Computed values

Within DFT-r2SCAN, omega-phase Ti (at 8 GPa) is found to have a phonon-limited resistivity at 300 K of 47.7 μΩ cm. In experiments on Ti (P63/mmc) at ambient pressure, the resistivity is 39 μΩ cm (polycrystal, 273 K, handbook value).
Within GFN1-xTB (tight binding), In6N5P (Cm) is found to have a volume of 18.9 Å³ per atom.
Within PET-OMat-S+D3(BJ) (machine-learned potential), a 2D form of MoSSe (P3m1) (2 layers) is found to have a cleavage energy of 0.54 J/m².
antifluorite Mg2Sn (Fm-3m) (+1.5% biaxial strain in the (001) plane) was studied in optB88-vdW, where its lowest optical phonon at the zone centre (negative if imaginary) equals 183.5 cm⁻¹.